First-principles data

Crystal  Space group  System  Theory  Remark  Result  measured
cubic NiAsSe  #198  -  DFT (r2SCAN)  -  rms displacement along one axis at 298 K (Ni) 0.073 Å; rms displacement along one axis at 298 K (As) 0.073 Å; rms displacement along one axis at 298 K (Se) 0.072 Å  -
monoclinic Ba2Mn3O8  #12  -  r2SCAN+U  -  formation energy -2.31 eV per atom  -
Ca4SbAsO  I4mm  -  DFT (r2SCAN)  -  static dielectric constant 18.4  -
tetragonal Ta8Au  #139  -  DFT (r2SCAN)  -  colour CIELAB (L*) 80; colour CIELAB (a*) 0.00; colour CIELAB (b*) 7; colour CIELAB (C*) 7  -
RbBiTe2  R-3m  -  DFT (r2SCAN)  -  density 5.819 g/cm³; mean distance to the nearest neighbour 3.301 Å; lattice constant a 4.597 Å; lattice constant c 25.71 Å; mean distance from the Rb site to its 6 nearest neighbours 3.673 Å  -
tetragonal Ba2NiRh3Sn4  #115  -  DFT (r2SCAN)  -  volume 23.2 Å³ per atom  -
trigonal RbCd2F6  #162  -  DFT (r2SCAN)  -  plasma frequency 0.36 eV; rms Fermi velocity 0.47 ×10⁵ m/s; resistivity times mean free path 196 ×10⁻¹⁶ Ω m²; lowest plasma frequency 0.09 eV; highest plasma frequency 0.44 eV; resistivity times mean free path along best axis 135 ×10⁻¹⁶ Ω m²  -
monoclinic Ag2Bi2S3Se  #5  -  AK13  doubtful  hole mass (harmonic mean over directions) 1.188 m_e  -
glassy B0.39N0.39C0.22 (2.855 g/cc)  -  -  r2SCAN+rVV10  a learned potential made the glass  Young's modulus 421.238 GPa; mean coordination 3.468; mean bond length 1.510 Å; formation energy -0.467 eV/atom; pressure 5.985 GPa  -
MgTeO4  P2/c  Sb on Te's site, in equilibrium with the phases into which the crystal would decompose  r2SCAN with HSE06 band edges  further charges may be stable  formation energy with Fermi level at valence band top (charge 0) 1.57 eV; formation energy with Fermi level at valence band top (charge -1) 3.24 eV  -
CsNaMgTe2  C2/m  -  r2SCAN+rVV10  -  electron density of states mass 0.27 m_e; effective density of conduction states at 300 K 3.5e+18 per cm³; distance to the next conduction band 0.87 eV; hole mass 1.6 m_e; hole density of states mass 3.4 m_e; effective density of valence states at 300 K 1.6e+20 per cm³  -
Ca2Ag2Al  Immm  -  DFT (r2SCAN)  metallic, and in good metals electrons carry most of the heat  bulk over shear modulus 2.18; longitudinal sound speed 4.34 km/s; transverse sound speed 2.31 km/s; mean sound speed 2.59 km/s; Debye temperature 267 K; minimum lattice thermal conductivity 0.60 W/(m K)  -
wurtzite-stannite MgCu2SiSe4  -  +4.5% isotropic strain within the (010) plane  MACE-MPA-0 (machine-learned potential)  -  volume 23.6 Å³ per atom  unstrained MgCu2SiSe4 (Pmn21): volume 21.98 Å³/atom (293 K, diffraction)
NiAs-type PtSb  -  -  DFT (r2SCAN)  -  highest phonon energy 24 meV  -
hexagonal ZnWN2  #194  -  DFT (r2SCAN)  -  electron Frohlich coupling 0.765; electron polaron binding 24 meV; electron polaron mass 0.53 m_e; hole Frohlich coupling 0.900; hole polaron binding 29 meV; hole polaron mass 0.76 m_e  -
CaPdP2O7  Imma  interstitial Pd, in the growth that favours it most  r2SCAN with HSE06 band edges  further charges may be stable  formation energy with Fermi level in mid gap 2.97 eV  -
trigonal HfV2SSe5  #156  -  DFT (PBEsol)  -  density of states within about 0.2 eV of the Fermi level 0.417 states/eV per atom; spin polarisation near the Fermi level 66.67 %; largest spin moment on one atom 1.484 μB  -
monoclinic BaSnS2  #14  -  hybrid DFT (HSE06)  -  electronic permittivity 6.28; refractive index 2.51; birefringence 0.112; reflectance below the gap 0.184; electronic polarisability 17.5 Å³ per formula unit  -
orthorhombic BaTeF6  #43  -  DFT (r2SCAN)  -  bulk over shear modulus 1.97; longitudinal sound speed 3.45 km/s; transverse sound speed 1.90 km/s; mean sound speed 2.11 km/s; Debye temperature 249 K; minimum lattice thermal conductivity 0.63 W/(m K)  -
Al2CS  I-42d  P on S's site  r2SCAN, against HSE06's band edges  -  defect's donor level, below the conduction-band bottom 2.50 eV  -
W3Mn3C  Fd-3m  -  DFT (r2SCAN)  -  shear modulus 143 GPa; Young's modulus 348 GPa; Poisson ratio 0.22; density 13.5 g/cm³; hydrostatic bulk modulus 206 GPa; universal anisotropy index 0.01  -
cubic EuCrF6  #225  -  r2SCAN+U  -  electrons per atom (filled shells, Eu 5d) 0.9; band centre from the valence band top (filled shells, Eu 5d) -3.93 eV; electrons per atom (filled shells, Eu 4f) 6.1; band centre from the valence band top (filled shells, Eu 4f) -1.12 eV; electrons per atom (filled shells, Cr 3d) 3.8; band centre from the valence band top (filled shells, Cr 3d) -2.06 eV  -
tetragonal ErRh2Ge2  #139  -  DFT (r2SCAN)  -  states at the Fermi level per eV per atom of its element (Er 5d) 0.68; states at the Fermi level per eV per atom of its element (Rh 4d) 0.49; states at the Fermi level per eV per atom of its element (Ge 4s) 0.023; states at the Fermi level per eV per atom of its element (Ge 4p) 0.25  -
tetragonal Mn2Ga  #139  -  DFT (r2SCAN)  -  density 6.85 g/cm³  -